Simulation summary

1. Sr3Ni6Sb4As2 (Immm): r²SCAN 3d orbital population per Ni atom (occupied states) 9.0, DOS-weighted average of E − EF over occupied Ni 3d states -1.90 eV, 5s orbital population per Sb atom (occupied states) 1.7, DOS-weighted average of E − EF over occupied Sb 5s states -10.08 eV, 5p orbital population per Sb atom (occupied states) 3.9, DOS-weighted average of E − EF over occupied Sb 5p states -3.61 eV
2. SrIr2Ga2B (strontium iridium gallium boride) (P4/mmm): r²SCAN bulk resistivity times mean free path along the axis where the product is largest 20.3 ×10⁻¹⁶ Ω m²
3. ordered MgSn0.5Ge0.5N2 (Pmn21): r²SCAN mean atomic volume 12.7 Å3/atom
4. Ti3NbPd2 intermetallic (P4/mmm): r²SCAN formation energy from the elements -0.36 eV per atom
5. Sb2Te3 (110) (Fdd2), 9.5 Å thick film: GGA-PBEsol valence band maximum below the vacuum level 4.54 eV
6. Y2Pt3AgGe4 (yttrium platinum silver germanide) (P-4m2): r²SCAN ε′(633 nm) -3.6, ε2 at 633 nm 12
7. ordered ZnSiPSb0.5As0.5 (P1): DD-r2SCANH computed band gap 1.52 eV
8. FeB-type TiSi (Pnma), isolated Te impurity: r²SCAN (remark: it replaces Si) enthalpy of solution at saturation 2.66 eV, volume change 10.8 Å³ per solute atom
9. Y0.25La0.75NbO4 (C2/c), random substitutional alloy: HSE bandgap calculated with spin–orbit coupling (SOC) 5.33 eV, computed min. direct gap 5.41 eV, computed band gap bowing parameter 0.04 eV
10. K2S3 (Cmc21), +0.8% uniaxial strain along [100]: SevenNet-0+D3(BJ) (machine-learned potential) mean atomic volume 25.9 Å3/atom [lab value: unstrained K2S3 (Cmc21): volume = 27.08 Å³/atom (diffraction)]
11. GaP3 (gallium phosphide) (R-3m): LDA (remark: doubtful: it includes the strain energy of another functional's geometry) formation energy from the elements -0.12 eV per atom
12. NaCdPO4 (Pnma): HSE optical permittivity ε_opt 2.68, refractive index 1.64, birefringence 0.029, reflectivity below the band gap 0.058, electronic polarizability 7.65 Å³ per formula unit